DFT results

* KLiBeTe2 (P3m1, no. 156): vdW-DF3-opt2 E_f -0.75 eV/atom
* BaSrVS4 (P21/m, no. 11): r²SCAN+rVV10 Ba phonon band center 79 cm^-1, Sr phonon band center 102 cm^-1, V phonon band center 279 cm^-1, S phonon band center 208 cm^-1
* MnRu3 (P63/mmc), (20-21) surface: r²SCAN surface energy σ 2.67 J/m2
* rock-salt CaS (Fm-3m): PBE0 zone-center TO phonon frequency 226 cm^-1; vs expt.: zone-centre TO phonon = 229 cm⁻¹
* AgHg2GaSe3S (Cm): r²SCAN+rVV10 E_f -0.39 eV/atom
* Cd3Hg2ZnSe6 (P3m1, no. 156): MACE-MPA-0 (machine-learned potential) Hill-averaged shear modulus GH 13.56 GPa, E_VRH 36.65 GPa, single-crystal elastic constant C11 58.57 GPa, single-crystal elastic constant C12 34.41 GPa, single-crystal elastic constant C13 27.09 GPa, single-crystal elastic constant C33 75.63 GPa
* post-perovskite magnesium metagermanate (Cmcm, no. 63), (100) plane strained biaxially by +1%, remaining dimensions unchanged: rigid-ion Morse (force field) strain energy per atom 2.540 meV per atom, mean biaxial stress (tension positive) 4.208 GPa
* barium magnesium tetrafluoride (Cmc21, no. 36): r²SCAN (remark: signs depend on the cell's orientation) electronic contribution to the Pockels coefficient r33 -0.01 pm/V, electronic contribution to the Pockels coefficient r42 -0.01 pm/V, electronic contribution to the Pockels coefficient r13 0.05 pm/V, electronic contribution to the Pockels coefficient r51 0.05 pm/V, electronic contribution to the Pockels coefficient r23 -0.01 pm/V
* HfTi2Pt4Sb4 (I-42m, no. 121), holes in the valence band: HSE06 with spin–orbit coupling Seebeck coefficient at 300 K and a carrier concentration of 1e+18 cm⁻³ 595 uV/K, Seebeck coefficient at 300 K and a carrier concentration of 1e+19 cm⁻³ 398 uV/K, Seebeck coefficient at 300 K and a carrier concentration of 1e+20 cm⁻³ 210 uV/K, Seebeck coefficient at 300 K and a carrier concentration of 1e+21 cm⁻³ 84 uV/K
* Sr3Al3N5 (P-1): r²SCAN √⟨u_a²⟩ of Sr at 298 K 0.090 Å, u_rms(Sr) along b at 298 K 0.088 Å, rms thermal displacement of Sr atoms parallel to c at 298 K 0.078 Å, √⟨u_a²⟩ of Al at 298 K 0.065 Å, u_rms(Al) along b at 298 K 0.067 Å, rms thermal displacement of Al atoms parallel to c at 298 K 0.064 Å
* Ba3MoN4 (Pbca, no. 61): HSE06 E_f -0.90 eV/atom
* Ba2PdCuP2 (P-6m2, no. 187): r²SCAN 3p orbital population per P atom (occupied states) 4.5, EF-referenced center of mass of the occupied P 3p partial DOS -2.45 eV
* Ti10AlGa (C2/m, no. 12): r²SCAN+SOC (remark: doubtful: it includes the strain energy of another functional's geometry) enthalpy of mixing ΔH_mix from the Cmmm end members Ti5Al and Ti5Ga 0.906 meV per atom
* La5Pd2Au5 (C2/m, no. 12): r²SCAN ⟨q_Bader⟩(La) 1.56 e, ⟨q_Bader⟩(Pd) -0.85 e, ⟨q_Bader⟩(Au) -1.21 e
* LaMoN3 (Ama2, no. 40): r²SCAN shifted to the HSE06 gap real part of the refractive index for E ∥ a at 589 nm 3.22, b-axis refractive index at 589 nm 2.90, real part of the refractive index for E ∥ c at 589 nm 2.96
* P2N7H12Br (P-1, no. 2): r²SCAN+rVV10 stiffness matrix element C44 7.2 GPa, stiffness matrix element C55 12.4 GPa, stiffness matrix element C66 9.2 GPa, stiffness matrix element C14 0.7 GPa, stiffness matrix element C15 2.7 GPa, stiffness matrix element C16 1.8 GPa
* BaGa2SiN4 (I-42m, no. 121): r²SCAN (remark: without LO-TO splitting) top zone-centre optical mode 810 cm^-1
* Sc4Zr3Ge2N10 (P-3m1, no. 164): r²SCAN magnetic moment 0.00 μ_B/atom
* iridium(III) fluoride (R-3c, no. 167): r²SCAN with spin–orbit coupling (remark: The undoped crystal's own electrons and holes change the coefficient by 10 μV/K or more up to 10¹⁸ per cm³ at 900 K, and the second set's often at heavier doping and lower temperature too. Those values hang on the gap, and on giving electrons and holes the same relaxation time. r2SCAN usually makes a gap too narrow. HSE06 gives these bands a gap of 3.11 eV) Sa (undoped, 900 K) -563 uV/K, thermopower S (undoped, c direction, 900 K) -555 uV/K
* SbAs3Te6 (P21/m, no. 11), As monovacancy (VAs), site multiplicity 2, Wyckoff letter e, coordinates 0.58 0.25 0.63: r²SCAN+rVV10 with HSE06 band edges (1+/3-) CTL above the VBM 0.29 eV, (1+/3-) CTL below the CBM 0.37 eV
* TaVMn4 (F-43m, no. 216): r²SCAN V/N 13.5 Å3/atom
* magnesium ditantalate (Pmn21, no. 31): r²SCAN electronic part of the relative permittivity (εel) 4.83, phonon contribution to the static permittivity 68.5, refractive index 2.20, Δn 0.108, R (below Eg) 0.140, clamped-ion polarisability 14.2 Å³ per formula unit; vs expt.: MgTa2O6 (P42/mnm): refractive index = 2.18 (along c, direct focusing in a polarizing microscope)
* In3Se2S2 (C2/m), (001) surface, 19.9 Å film: PBEsol E_vac − EF 4.63 eV
* AlNb3O6 (P1, no. 1): r²SCAN V/N 12.1 Å3/atom